DFT results

We ran r²SCAN on La$_2$ZrTiIr$_2$ in Ibam, orthorhombic and found that its elastic stiffness C11 is 143 GPa, its elastic stiffness C12 is 78.6 GPa, its elastic stiffness C13 is 76.1 GPa, its elastic stiffness C22 is 121 GPa, its elastic stiffness C23 is 76.8 GPa and its elastic stiffness C33 is 141 GPa.
As measured, undoped CuCNS (P63mc) has a band gap of 3.6 eV. When a B-for-Cu substitution in beta-CuCNS in No. 186 (on 1 of 8 sublattice sites) is calculated with DD-RSH-CAM, the calculated largest energy gap near the Fermi level is 1.455 eV, the total magnetization of the cell is 2 μB and the maximum spin magnetic moment on a single atom is 0.446 μB.
In the lab, CuBiS2 (Pnma) shows a formation enthalpy of -138.2 kJ/mol (298 K, EMF). We ran r2SCAN+D3(BJ) on CuBiS$_2$ in Pnma, orthorhombic (remark: doubtful: it includes the strain energy of another functional's geometry) and found that its ΔH$_f$ is -0.4 eV/atom.
When LaPrGeCl2 in P3m1 is calculated with r2SCAN+rVV10, the Pr–Cl nearest-neighbor distance is 2.93 Å, the La–Cl nearest-neighbor distance is 2.94 Å and the Pr–Ge nearest-neighbor distance is 3.03 Å.